{"formula": "RbO (011) with an Ag (111) overlayer", "xc": "r2SCAN+rVV10", "remark": "this method failed a lab check: work of separation", "work of separation [J/m²]": 0.450}
{"formula": "rhombohedral Sb2Te3", "xc": "r2SCAN+D3", "elastic constant C33 [GPa]": 32.7, "elastic constant C44 [GPa]": 20.5, "elastic constant C66 [GPa]": 29.1}
{"formula": "amorphous Hf-Sc-Zr-O-N (cation ratio Hf:Sc:Zr = 51:31:18, N/(N+O) = 0.23)", "xc": "r²SCAN", "remark": "a learned potential made the glass", "static dielectric constant": 22.306}
{"formula": "Ca3V2O8", "sg": "C2/m", "case": "V 2p core level, reference: vanadium, in space group 229", "xc": "r²SCAN", "binding energy from the valence band top [eV]": 514.20, "binding energy shift [eV]": 2.10, "initial state part of the shift [eV]": -0.14, "screening part of the shift [eV]": 2.23}
{"formula": "Sc3Co7B2", "sg": "#166", "xc": "r²SCAN", "energy of formation [eV/atom]": -0.34}
{"formula": "RbEu(SO4)2", "sg": "#15", "xc": "r²SCAN", "electron mass (along c) [m_e]": 8.1, "electron mass (along b) [m_e]": 15}
{"formula": "rock-salt GaN", "sg": "Fm-3m", "case": "electrons", "xc": "HSE06 with spin–orbit coupling", "highest power factor over relaxation time (300 K) [×10¹⁰ W/(m K² s)]": 6.8, "highest power factor over relaxation time (600 K) [×10¹⁰ W/(m K² s)]": 19, "highest power factor over relaxation time (900 K) [×10¹⁰ W/(m K² s)]": 34}
{"formula": "CaC6", "sg": "#194", "case": "spin-orbit: if heavy", "xc": "r2SCAN with the coupling to phonons", "Sommerfeld coefficient γ in r2SCAN, with any correction for spin-orbit coupling [mJ/(mol K²)]": 6.20}
{"formula": "BaCu6Ge2S8", "sg": "#57", "case": "Cu_Ge, Wyckoff site 4c, atomic coordinates 0.01, 0.25, 0", "xc": "HSE06", "transition level above valence band (-2/-3) [eV]": 1.76, "transition level below conduction band (-2/-3) [eV]": 0.33}
{"formula": "Ra2MgB6O12", "sg": "#148", "xc": "r²SCAN", "mean electron mass [m_e]": 0.47}
{"formula": "La4FeSb2Se10", "sg": "#57", "measured": "a = 15.596, b = 7.869, c = 13.96 Å (293 K, diffraction, on the paper's own axes)", "xc": "r2SCAN+rVV10", "lattice constant a [Å]": 15.621, "lattice constant b [Å]": 7.931, "lattice constant c [Å]": 13.853}
{"formula": "interface between Tb and AlAs (001)", "xc": "r2SCAN with HSE06 band edges", "remark": "this method failed a lab check: a barrier's change between two contacts on one III–V crystal; this method failed a lab check: a barrier's change between two nitrides or other such compounds on Si or Ge; 4f levels left out", "electron barrier [eV]": 0.516, "hole barrier [eV]": 1.48}